Computed values

We ran TASK on HgS4Zn3 in P3m1 and found that its theoretical band gap E_g is 2.05 eV.
We ran r²SCAN+rVV10 on Tl3PuSb2Te6 in C2/m and found that its energy above hull (E_hull) is 9 meV per atom, its atomization energy per atom is 3.12 eV/atom, its ρ_calc is 7.56 g/cm³ and its formation energy per atom including spin-orbit coupling is -0.458 eV/atom.
We ran r²SCAN on HfN5Sc4 in R-3m and found that its magnetization M is 0.00 μB/atom.
When a B-for-O substitution in alpha-alumina is calculated with HSE06 (remark: further charges may be stable), the zero-phonon line energy E_ZPL for capture of a hole by the defect with charge +1 is 4.28 eV, the relaxation energy for hole capture in charge state +1 is 1.56 eV, the mean phonon energy ħω for hole capture at q = +1 is 93 meV, the lower-bound Huang-Rhys factor for capture of a hole by the defect with charge +1 is 16.8, the classical hole capture barrier (q = +1) is 1.19 eV and the vertical emission energy for radiative hole capture by the +1 state is 2.72 eV.
We ran PBEsol on Nb2GaC MAX phase in P63/mmc and found that its E_form is -0.61 eV/atom.
We ran r²SCAN+rVV10 on CdSeTeZn in R3m and found that its electron density-of-states effective mass is 0.11 m_0, its 300 K effective density of conduction-band states N_C is 9.4e+17 per cm³, its ΔE to next CB is 1.26 eV, its effective mass of a hole (m*_h) is 0.51 m_0, its valence band DOS mass is 1.2 m_0 and its VB effective density of states at 300 K is 3.2e+19 per cm³.
When NbNiPtV in Pmmm is calculated with r²SCAN, the theoretical band gap E_g is 0.00 eV.
We ran HSE06 on the F–F complex (F_O–F_i) in bixbyite indium oxide and found that its total magnetic moment in charge state +1 is 1 Bohr magnetons and its total magnetic moment in charge state 0 is 0 Bohr magnetons.
We ran r²SCAN on Cu7GeZn4 in P-1 and found that its Drude plasma energy ħΩ_p is 7.34 eV, its r.m.s. Fermi speed is 10.3 ×10⁵ m/s, its λ × ρ_0 is 9.78 ×10⁻¹⁶ Ω m², its ω_p,min is 6.76 eV, its ω_p,max is 7.92 eV and its electrical resistivity times electron mean free path (ρ·λ) for transport along the best axis is 8.67 ×10⁻¹⁶ Ω m².
We ran r²SCAN on AlIn3Pd4 in P4/mmm and found that its mean Pd Bader volume is 19.3 Å³, its mean In Bader volume is 16.4 Å³ and its mean Al Bader volume is 6.8 Å³.
When AuITe in P21/c is calculated with HSE06, the theoretical single-layer band gap is 1.67 eV.
We ran r²SCAN shifted to the HSE06 gap on AgF6PbTl in P42nm and found that its index of refraction at 589 nm for light polarized perpendicular to the c-axis is 1.78 and its n_c(589 nm) is 1.80.
We ran r²SCAN on Al2RhRu2Ti in P4mm and found that its N(E) within ~0.2 eV of E_F is 0.313 states/eV per atom.
We ran r²SCAN on ScAu2Zn in P4/mmm and found that its L* is 80, its CIELAB a* (+ red, − green) is -2, its color parameter b* is 2 and its C* value in CIELAB color space is 3.
When the Mössbauer hyperfine parameters of 193Ir in BiIrTi in F-43m is calculated with r²SCAN, the Ir Mössbauer isomer shift with respect to iridium metal is 0.40 mm/s and the electric quadrupole splitting at the iridium nucleus is 0.00 mm/s.
We ran r²SCAN with HSE06 band edges on an Al-for-Hf substitution in Hf7O16Zr in P-1 (2i Wyckoff site with reduced coordinates (0.33, 0.09, 0.97)) and found that its E_ZPL (electron capture, initial charge 0) is 4.48 eV, its E_rel (e⁻ capture at q = 0) is 1.23 eV, its average phonon energy ⟨ħω⟩ for electron trapping at a defect of charge 0 is 52 meV, its Huang–Rhys factor (lower bound) for electron capture in the 0 charge state is 23.6, its classical ΔE_b for nonradiative electron capture at charge 0 is 2.14 eV and its emission maximum assuming radiative electron capture by a center of charge 0 is 3.25 eV.
When P42/mnm MgF2(100) on R-3m RbSmO2(10-14) is calculated with r²SCAN+rVV10, the W_sep is 0.483 J/m2, the minimum distance across the interface d_min is 1.94 Å and the interface dipole Δ is 1.59 eV.
We ran r²SCAN on Cu2Ge in Pnma and found that its partial DOS of Cu 3d states at E_F per eV and Cu atom is 0.10, its partial DOS of Ge 4s states at E_F per eV and Ge atom is 0.070 and its partial DOS of Ge 4p states at E_F per eV and Ge atom is 0.40.
When C34H22N6O14Zn4 in P-1 is calculated with r²SCAN+rVV10, the shear modulus G is 12.9 GPa, the Young's modulus is 34.8 GPa, the Poisson ratio is 0.35, the ρ_calc is 2.13 g/cm³, the hydrostatic bulk modulus is 28.2 GPa and the universal anisotropy is 7.2.
When PdPt4Zn5 in P4/mmm is calculated with r²SCAN, the ρλ along the worst axis is 12.9 ×10⁻¹⁶ Ω m².
We ran r²SCAN on a (100)-oriented surface of In3SrZn in I4mm and found that its work function is 3.79 eV.
We ran r²SCAN+rVV10 on S2Sr3Te in P-3m1 and found that its theoretical E_g^dir (with SOC) is 2.43 eV.
When Be3Se4Zn in I-42m is calculated with G0W0@r²SCAN, before the exciton, the theoretical G₀W₀ quasiparticle gap (excitonic effects neglected) is 4.18 eV.
We ran r²SCAN with HSE06 band edges on a Pr-for-Y substitution in beta-yttrium disilicate (in the growth environment that most promotes this defect) and found that its formation energy (charge 0, Fermi level at VBM) is 0.34 eV and its formation energy (charge -1, Fermi level at VBM) is 7.05 eV.
We ran r²SCAN on Al4P3Sb in P3m1 (lattice parameters set to Ga4P3Sb values) and found that its min. optical phonon freq. at Γ (imag. as negative) is 56.05 cm-1.
Experiment gives Al2Ca3O12Si3 (Ia-3d) a volume of 9.80 Å³/atom (293 K, diffraction). When Al2Ca3O12Si3 in Ia-3d is calculated with vdW-DF3-opt2, the volume is 10.4 Å^3/atom.
We ran r²SCAN+U on BaFe4LuO7 in P21 and found that its V_zz at the Ba nucleus is -7.47 ×10²¹ V/m², its asymmetry parameter of the electric field gradient at Ba is 0.37, its magnitude of the Ba quadrupole coupling constant is 42.6 MHz, its max. NQR freq. (Ba) is 21.8 MHz, its V_zz at the Lu nucleus is 5.22 ×10²¹ V/m² and its asymmetry parameter of the electric field gradient at Lu is 0.47.
When Ca2F6Ti in Immm is calculated with r²SCAN+U, the volume is 12.7 Å^3/atom.
When CuInSe2 (101) covered by ZnSnP2 (101), lattice match 2 is calculated with HSE06 (remark: this method missed its lab check), the conduction band discontinuity ΔE_c (positive if higher in ZnSnP2) is 1.06 eV.
When MnCoNiAl in F-43m is calculated with HSE06, the N(E) within ~0.2 eV of E_F is 0.246 states/eV per atom, the spin polarisation in the vicinity of the Fermi level is 12.86 %, the polycrystalline shear modulus in the Voigt-Reuss-Hill approximation is 95.95 GPa, the Young's modulus (Voigt–Reuss–Hill average) is 232.7 GPa, the elastic stiffness coefficient c11 is 220.1 GPa and the elastic stiffness coefficient c12 is 92.51 GPa.
We ran r²SCAN+rVV10 on glassy Si0.31N0.43H0.26 (ρ = 2.112 g/cm³) (remark: a learned potential made the glass) and found that its scalar pressure P is -1.3 GPa.
We ran r²SCAN on Cu2LiO3 in Pmmn and found that its magnetization M is 0.00 μB/atom.